r2SCAN+rVV10 gives Na3Y3PaSe8 [R-3m] an average net Bader charge per Na atom of 0.86 e, an average net Bader charge per Y atom of 1.97 e, an average net Bader charge per Pa atom of 2.09 e and an average net Bader charge per Se atom of -1.32 e.
PET-MAD-S 1.6 (machine-learned potential) predicts that cubic SnO2 [Pa-3] (uniaxial strain ∥ [111]: +0.5%) has a V/N of 11.1 Å³ per atom. In experiments on unstrained SnO2 (P42/mnm), the volume is 11.97 Å³/atom (diffraction).
HSE12s gives the (100) surface of Pd6CuAl2 [Fmmm] (4.0 Å film) (remark: doubtful: it includes the strain energy of another functional's geometry) a γ_surf of 1.47 J/m^2.
HSE06 + SOC gives the InGaP (50% In)/In0.0625Al0.6875Ga0.25P heterojunction, (001) orientation, at the in-plane lattice constant of GaAs a conduction-band offset (In0.0625Al0.6875Ga0.25P minus In0.5Ga0.5P) of -0.295 eV, a valence-band offset (In0.5Ga0.5P minus In0.0625Al0.6875Ga0.25P) of 0.238 eV, a calculated bandgap of In0.5Ga0.5P of 1.94 eV and a calculated bandgap of In0.0625Al0.6875Ga0.25P of 1.88 eV.
rMS-RPBEl gives ZnHgSb [P63mc] (lattice fixed to that of ZnAuSb) (remark: doubtful) a density of states within about 0.2 eV of the Fermi energy of 0.315 states/eV per atom.
r²SCAN predicts that Ba8Ag2Al [Cm] has a total magnetic moment per atom of 0.05 μB per atom.
r²SCAN gives Fe3Co3Ga2 [Pmmm] a Fe 3d orbital occupancy per atom of 6.7, a band center ε_3d − E_F of occupied Fe states of -2.89 eV, a Co 3d orbital occupancy per atom of 7.9, a band center ε_3d − E_F of occupied Co states of -2.21 eV, a Ga 4s orbital occupancy per atom of 1.2 and a band center ε_4s − E_F of occupied Ga states of -7.66 eV.
HSE06 predicts that V_O^{0} (next to 1 Bi, 1 In and 1 Ir) in IrIn2BiO8 [Cmmm] (24-atom supercell) (remark: not the ground state) has a calculated energy separation between the highest filled and lowest empty states of 1.129 eV, a total magnetization of the cell of 4 μ_B and a max. atomic spin moment m_s of 1.000 μ_B.
r²SCAN gives Co7Ge8TaTe8 [P1] a density of 8.19 g/cm3, a cohesion energy of 3.82 eV atom⁻¹ and an electronic density of states at the Fermi level N(E_F) of 0.076 per eV per atom.
r2SCAN+U predicts that pyrochlore Dy2V2O7 has an average electron effective mass of 0.60 m_0.
r²SCAN predicts that the (10-10) surface plane of La3Lu3MoSn2 [P-62m] has a γ_surf of 1.03 J/m^2.
r²SCAN predicts that Hf4ZnP [I422] has a calculated energy gap including spin-orbit interaction of 0.00 eV.
r2SCAN+rVV10 predicts that Pt(NH3)2(OH)2Cl2 [P21/m] has a calculated electronic band gap of 2.81 eV.
HSE06 predicts that YbV4O8 [P21/c] has a calculated minimum direct band gap of 0.85 eV.
a dielectric-dependent hybrid + SOC gives La0.5Bi0.5Ga0.5In0.5O3/Sr0.5Pb0.5SnO3 on K0.5Na0.5NbO3(001) a valence-band offset (La0.5Bi0.5Ga0.5In0.5O3 minus Sr0.5Pb0.5SnO3) of 0.266 eV, a calculated bandgap of La0.5Bi0.5Ga0.5In0.5O3 of 4.011 eV and a calculated bandgap of Sr0.5Pb0.5SnO3 of 3.401 eV.
r²SCAN gives Mn5Ni2Bi4 [F-43m] a rigidity modulus of 37 GPa and a tensile modulus of 92 GPa.
r²SCAN predicts that Hf2InB2 [Cmmm] has a C_abs/V of a small sphere in water (400–700 nm) of 11 μm²/μm³ and a C_abs/V of a small sphere in water (700–1350 nm) of 5.5 μm²/μm³.
HSE06 predicts that Bi4(P2Se6)3 [P-1] has a calculated minimum direct band gap of 2.14 eV.
r2SCAN+rVV10 predicts that Na3Nd2ErTe6 [C2/m] has an electron effective mass along a of 0.40 m_0, an effective electron mass in the b direction of 0.40 m_0 and an out-of-plane (⊥ ab) electron effective mass m* of 0.59 m_0.
r²SCAN predicts that Ce2PdIn8 [P4/mmm] has a Pd–In nearest-neighbor distance of 2.80 angstrom, a minimum In–In interatomic distance of 3.00 angstrom and a Ce–In nearest-neighbor distance of 3.28 angstrom.
r2SCAN+U ΔSCF, scaled to measurement predicts that Ba2LaAlO5 [Pbcm] has an estimated lowest 4f→5d absorption energy of Ce³⁺ of 2.94 eV.
r2SCAN with HSE06 band edges gives V_Mg in MgZn4S5 [P3m1] (site at 0 0 0, multiplicity 1, Wyckoff letter a) a (2+/+) double donor level above the valence band of 0.55 eV, a (2+/+) double donor level below the conduction band of 2.91 eV, a (+/0) donor level above the valence band of 0.55 eV, a donor ionization energy (+/0) of 2.90 eV, an acceptor ionization energy (0/−) of 0.64 eV and a (0/−) acceptor level below the conduction band of 2.81 eV.
r2SCAN+U and HSE06 gives Cs2MnP2O7 [Pnma] a frequency of the strongest IR mode of 1092 cm-1, an integrated molar absorption coefficient of the strongest IR band of 1760 km/mol, a total IR intensity of 6345 km/mol and a largest ω_LO among the polar modes of 1211 cm-1.
r2SCAN+rVV10 gives RbHoTe2 [R-3m] a Rb 4p orbital occupancy per atom of 6.0, a centroid of the occupied Rb 4p PDOS (E_VBM = 0) of -11.25 eV, a Ho 5d orbital occupancy per atom of 1.8, a Te 5s orbital occupancy per atom of 1.7, a centroid of the occupied Te 5s PDOS (E_VBM = 0) of -10.13 eV and a Te 5p orbital occupancy per atom of 4.8.